PBEsol gives La3CuGe3 (Imm2, #44) (remark: without LO-TO splitting) a maximum zone-center phonon frequency (no LO-TO splitting) of 246 1/cm.
r2SCAN+U predicts that ScV2O6 (Cm) (remark: without LO-TO splitting) has a maximum zone-center phonon frequency (no LO-TO splitting) of 976 1/cm.
r2SCAN+D3(BJ) predicts that BiSb3STe5 (Pm) (+2.4% uniaxial strain along [001]) (remark: without LO-TO splitting) has a maximum zone-center phonon frequency (no LO-TO splitting) of 186 1/cm.
r²SCAN predicts that Zr2CN (P4/mmm) (remark: without LO-TO splitting) has a maximum zone-center phonon frequency (no LO-TO splitting) of 512 1/cm.
MACE-MPA-0+D3(BJ) (machine-learned potential) predicts that Ba5Bi2O2 (C2/m, #12) (remark: without LO-TO splitting) has a maximum zone-center phonon frequency (no LO-TO splitting) of 298 1/cm.
PBEsol predicts that Ti2GaN (R-3m) (at 10 GPa) (remark: without LO-TO splitting) has a maximum zone-center phonon frequency (no LO-TO splitting) of 653 1/cm.
PET-OMat-S (machine-learned potential) predicts that NbMoRuPt (F-43m) (remark: without LO-TO splitting) has a maximum zone-center phonon frequency (no LO-TO splitting) of 165 1/cm.
r²SCAN predicts that TbRu2B2 (I4/mmm, #139) (remark: without LO-TO splitting) has a maximum zone-center phonon frequency (no LO-TO splitting) of 579 1/cm.
r²SCAN predicts that Lu2MgS4 (Fd-3m) (remark: without LO-TO splitting) has a maximum zone-center phonon frequency (no LO-TO splitting) of 346 1/cm.
MACE-MPA-0 (machine-learned potential) predicts that Co7Ga (I4/mmm) (remark: without LO-TO splitting) has a maximum zone-center phonon frequency (no LO-TO splitting) of 236 1/cm.
Measurements on CClN (Pmmn) find a highest zone-centre phonon of 2210 cm⁻¹ (polycrystal, 78 K, Raman). LDA gives CClN (R3m, #160) (remark: without LO-TO splitting) a maximum zone-center phonon frequency (no LO-TO splitting) of 2230 1/cm.
PBEsol gives In3AlN3Sb (P3m1) (remark: without LO-TO splitting) a maximum zone-center phonon frequency (no LO-TO splitting) of 691 1/cm.
LDA gives Ba3ZnN2O (P4/mmm, #123) (remark: without LO-TO splitting) a maximum zone-center phonon frequency (no LO-TO splitting) of 662 1/cm.
PBEsol predicts that MnCuP4 (P2/m) (remark: without LO-TO splitting) has a maximum zone-center phonon frequency (no LO-TO splitting) of 456 1/cm.
PBEsol gives Nb3Rh (Pm-3n) (remark: without LO-TO splitting) a maximum zone-center phonon frequency (no LO-TO splitting) of 281 1/cm.
HSE06 gives MgHgZn2Te4 (P3m1, #156) (-1% (0001) biaxial strain) (remark: without LO-TO splitting) a maximum zone-center phonon frequency (no LO-TO splitting) of 276 1/cm.